{"compound": "Al₃LiCs₂F₁₂", "space_group": "#166", "method": "r2SCAN meta-GGA", "V/N [Å³/atom]": 13.6, "measured": "volume = 13.71 Å³/atom (diffraction)"}
{"compound": "Cs₅P₅Se₁₂", "space_group": "#81", "system": "at the r2SCAN+rVV10 geometry", "method": "r2SCAN0", "calculated direct band gap [eV]": 3.26, "measured": "optical gap = 2.17 eV (approximate, absorption edge)"}
{"compound": "(1 0 0)-oriented ZnBaO₂ surface", "space_group": "#62", "system": "slab thickness = 6.0 Å", "method": "PBEsol+D3(BJ)", "valence band maximum below the vacuum level [eV]": 2.71}
{"compound": "IrIn2", "space_group": "Fm-3m", "method": "r2SCAN meta-GGA", "E_f [eV/atom]": -0.29}
{"compound": "Ga₄CdSb₄S", "space_group": "#160", "method": "r2SCAN meta-GGA", "EPC constant λ at a p-type doping level of 0.1 holes/atom (r2SCAN)": 0.44, "r2SCAN logarithmically averaged phonon energy ħω_log at a doping of 0.1 holes per atom [meV]": 12.0, "superconducting critical temperature Tc at a hole doping of 0.1 per atom (anisotropic theory, r2SCAN) [K]": 0.8, "superconducting critical temperature Tc at a hole concentration of 0.1 per atom in r2SCAN [K]": 0.8}
{"compound": "MoNbS₂Se₂", "space_group": "#8", "system": "isolated sheet, number of layers: 1", "method": "rev-vdW-DF2", "remark": "doubtful", "WF [eV]": 5.72}
{"compound": "CuNi₂Y₅", "space_group": "#140", "method": "r2SCAN meta-GGA", "absorption cross section per unit volume of a small sphere in water from 400 to 700 nm [μm²/μm³]": 21, "absorption cross section per unit volume of a small sphere in water from 700 to 1350 nm [μm²/μm³]": 5.3}
{"compound": "Hf₂Ga₂O₇", "space_group": "#12", "method": "GGA-PBEsol", "E_f [eV/atom]": -2.67}
{"compound": "Si₂H₆Se", "space_group": "#96", "method": "r2SCAN+rVV10 shifted to the HSE06 gap", "refractive index at 589 nm (E ⊥ c)": 1.87, "nc(589 nm)": 1.94}
{"compound": "LuInB₂O₆", "space_group": "#148", "method": "r2SCAN meta-GGA", "mn* parallel to the (001) plane [m_e]": 0.51, "electron m* (∥ c) [m_e]": 0.74}
{"compound": "Fr₂NH₅", "space_group": "#8", "method": "HSE06 hybrid DFT", "calculated band gap [eV]": 3.57}
{"compound": "MgCu₂GeTe₃S", "space_group": "#8", "method": "HSE06 hybrid DFT", "calculated direct band gap [eV]": 1.11, "calculated band gap with SOC [eV]": 0.92}